Computed values

In1 Mg1 Sb1 Sn1 [P4mm, no. 99], +0.75% uniaxial strain along [001] by DFT-LDA => calculated band gap 0.0 eV
1L MoS$_2$/Ti(10$\bar{1}$1) interface by r²SCAN+rVV10 with HSE06 band edges (remark: the sheet didn't stay whole; this method failed a lab check: a barrier's change between two contacts, against spectra) => electron barrier 0.991 eV, hole barrier 1.087 eV
B6 Ba2 Cd1 O12 [R$\bar{3}$, no. 148] by HSE06 hybrid DFT => calculated band gap 6.3 eV; vs observed: band gap = 4.59 eV (powder, UV-vis-NIR diffuse reflectance)
Cs1 O4 Os1 Tl1 [I$\bar{4}$, no. 82] by r²SCAN+rVV10 => energy above hull 139 meV/atom, cohesive energy 4.48 eV/atom, density 5.60 g/cm³, formation energy with spin-orbit coupling -1.150 eV/atom